Calculated properties

formula	space group	case	functional	remark	result	experiment
Ge2Sb2Se5	P-3m1	-	r2SCAN+rVV10	-	elastic modulus c11 103 GPa; elastic modulus c12 25.5 GPa; elastic modulus c13 22.7 GPa; elastic modulus c33 49.8 GPa; elastic modulus c44 25.1 GPa; elastic modulus c14 -10.7 GPa	-
BeCsAsO4 (0 1 0)	Pna2_1	-	r²SCAN	-	surface energy σ 0.4 J m-2	-
InAu2Sr	P6_3/mmc	-	r²SCAN	-	elastic modulus c11 111 GPa; elastic modulus c12 61.3 GPa; elastic modulus c13 36.6 GPa; elastic modulus c33 37.5 GPa; elastic modulus c44 25.2 GPa	-
(C2H6)(CH4)(HCl)2(PBrF2)	P1	-	r2SCAN+rVV10	-	crystallographic density Dx 1.60 g/cc; formation energy with respect to competing phases 44 meV/atom; cohesive energy 3.48 eV atom⁻¹	-
Ni2UB2C	I4/mmm	-	r²SCAN	-	elastic modulus c11 279 GPa; elastic modulus c12 147 GPa; elastic modulus c13 153 GPa; elastic modulus c33 321 GPa; elastic modulus c44 92.8 GPa; elastic modulus c66 127 GPa	-
Sn2CuPdBa	P4/nmm	-	r²SCAN	-	spectral extent of optical hyperbolicity 0.00 eV; ⟨ε2^inter⟩ (800–2500 nm) 30	-
β-FeSi2	-	-	r²SCAN	-	1D RMS atomic displacement (Si, 0 K) 4.3 pm; 1D RMS atomic displacement (Si, 300 K) 5.8 pm; 1D RMS atomic displacement (Fe, 0 K) 3.4 pm; 1D RMS atomic displacement (Fe, 300 K) 4.9 pm	-
TaHfC	Pnma	-	r²SCAN	-	bulk modulus B0 213 GPa	-
MoSc4N4	I4/m	-	r²SCAN	-	crystallographic density Dx 5.01 g/cc; formation energy with respect to competing phases 257 meV/atom; cohesive energy 6.22 eV atom⁻¹; total DOS at the Fermi energy 0.33 per eV per atom	-
SnO2(100) on Zr3N4(101)	-	-	r2SCAN+rVV10	-	work of interfacial separation 2.07 J m-2; shortest film–substrate distance 1.98 angstrom; interfacial dipole shift 1.83 eV	-
Fe12Tm2P7	P-6	-	r²SCAN	-	volume 12 A^3/atom	-
beta′-MoO3	P21/c	-	r²SCAN	-	Raman shift Δν̃ of the most intense peak 859 cm⁻¹; integrated intensity of the strongest Raman line as a percentage of the total 38; absolute Raman efficiency of the dominant peak 5100 ×10⁻⁹ per cm per sr; total Raman scattering efficiency 13000 ×10⁻⁹ per cm per sr; average ion-clamped dielectric constant 5.48	MoO3 (Pnma): electronic permittivity 5.31
RhCa2Sb2	C2/m	-	r2SCAN+rVV10	-	bare Drude plasma energy 2.68 eV; smallest principal Drude plasma energy ħω_p 2.20 eV; lowest bulk plasmon energy 13.94 eV; solar absorptance at zero transmittance 56 %; VLT (10 nm film) 37 %; spectral extent of optical hyperbolicity 0.00 eV	-
HgAgCuI4	I-4	-	PBEsol	doubtful	static dielectric constant 9	-
RbNaS	P4_2/mmc	-	r²SCAN	-	volume 33 A^3/atom	RbNaS (P4/nmm): volume 27.78 Å³/atom (diffraction)
Pd9MnSc2	P4/mmm	-	r²SCAN	-	density of states at the Fermi level 0.77 per eV per atom	-
NaSbF4	P2_1/c	-	r2SCAN+rVV10	-	energy of exfoliation 26.7 meV/Å^2; exfoliation energy excluding the vdW contribution 15.1 meV/Å^2	-
TaTi4N5 (3 1 0)	I4/m	-	r²SCAN	-	work function 2.8 eV	-
NaSbTe2	R-3m	-	r2SCAN+rVV10	-	crystallographic density Dx 5.33 g/cc; formation energy with respect to competing phases -30 meV/atom; cohesive energy 2.75 eV atom⁻¹	NaSbTe2 (cubic, Fm-3m): density 5.24 g/cm³ (calculated from lattice parameters; quenched, metastable)
Fddd RuAl2(111) on P-4m2 HgCdTe2(100) [zincblende (110)]	-	-	r2SCAN+rVV10	-	work of interfacial separation 1.38 J m-2; shortest film–substrate distance 2.49 angstrom; interfacial dipole shift -0.15 eV	-
La2BaO4	Fd-3m	-	MACE-MPA-0+D3(BJ) (machine-learned potential)	-	enthalpy of formation -3.4 eV atom⁻¹	-
Sn3ZnAg4Sr2	P-4m2	-	r²SCAN	-	dNN(Ag–Sn) 2.71 angstrom; dNN(Ag–Zn) 2.73 angstrom; dNN(Sr–Sn) 3.51 angstrom	-
CuSe2O5	Pbcn	-	r2SCAN+U	-	net spin moment 0.0 Bohr magnetons per atom	-
HfHSeI	R3m	-	r2SCAN+rVV10	-	electron DOS mass mde 4.3 m0; electron effective density of states (Nc) at room temperature 2.3e+20 per cm³; E_CB2 − E_CB1 0.53 eV; effective mass (holes) 0.88 m0; hole DOS mass mdh 2.7 m0; 300 K effective density of valence-band states NV 1.1e+20 per cm³	-
CuMnTi6	I4/mmm	-	r²SCAN	-	density of states at the Fermi level 0.83 per eV per atom	-
LiZn(CO3)(OH)	Pmn21	self-trapped hole	r²SCAN	-	polaron binding energy 0.85 eV; energy level above the valence band maximum 2.24 eV; lattice distortion energy 1.39 eV; migration barrier 0.40 eV	-
Ti2Pd2Zn2InAl	P-4m2	-	r²SCAN	-	volume 16 A^3/atom	-
MgRhAs	P-62m	-	r²SCAN	-	mean Bader atomic volume of magnesium 5.7 Å³; mean Bader atomic volume of rhodium 19.7 Å³; mean Bader atomic volume of arsenic 22.5 Å³	-
Ni(001)–FeSi-type CoSi(001) interface	-	-	r2SCAN+rVV10	this method failed its lab check	work of separation (WoS) 4.07 J m-2; work of adhesion (lesser of the work of separation and twice the metal surface energy) 4.07 J m-2; Young–Dupré contact angle 67 degrees	-
Ni5VP6O24	R3	-	r2SCAN+U	-	calculated minimum direct energy gap 0.31 eV	-
V2Ti2N3	C2/m	-	r²SCAN	-	enthalpy of formation -1.5 eV atom⁻¹	-
NiLaO3	R-3c	-	LDA	-	near-Fermi-level density of states (DOS, window half-width ≈ 0.2 eV) 0.387 states/eV per atom	-